DFT results

triclinic Ni2O2F in P-1, No. 2 by DFT (r2SCAN) => volume 10 Å³/atom
tetradymite-type Hf2PTe2 by DFT (r2SCAN) => volume 26 Å³/atom
tetragonal Mg3ScO3N in P4/nmm, No. 129 by hybrid DFT (HSE06) => volume 10 Å³/atom
hexagonal KCdSb in P63/mmc, No. 194 by DFT-PBE => volume 36 Å³/atom
trigonal Mg2Ga2S5 in P-3m1, No. 164 by vdW-DF3-opt2 => volume 20 Å³/atom
rhombohedral RuNiGe4 in R-3m, No. 166 by DFT-PBE => volume 17 Å³/atom
schreibersite-type FeNi2P by DFT (r2SCAN) => volume 11 Å³/atom
w-InN, -3% biaxial strain in the (0001) plane by PET-MAD-S 1.6 (machine-learned potential) => volume 15 Å³/atom; vs experiment: unstrained InN (P63mc): volume 15.39 Å³/atom (diffraction)
tetragonal CdHg2S3 in I-4m2, No. 119 by PET-OMAD-S (machine-learned potential) => volume 25 Å³/atom
monoclinic NaNbO2F2 in Pc, No. 7, no spin by r2SCAN+rVV10 => volume 13 Å³/atom
CdHgZr2S6 in R32 by DFT-PBEsol => volume 22 Å³/atom
Cs2AgF in R-3m by DFT (r2SCAN) => volume 37 Å³/atom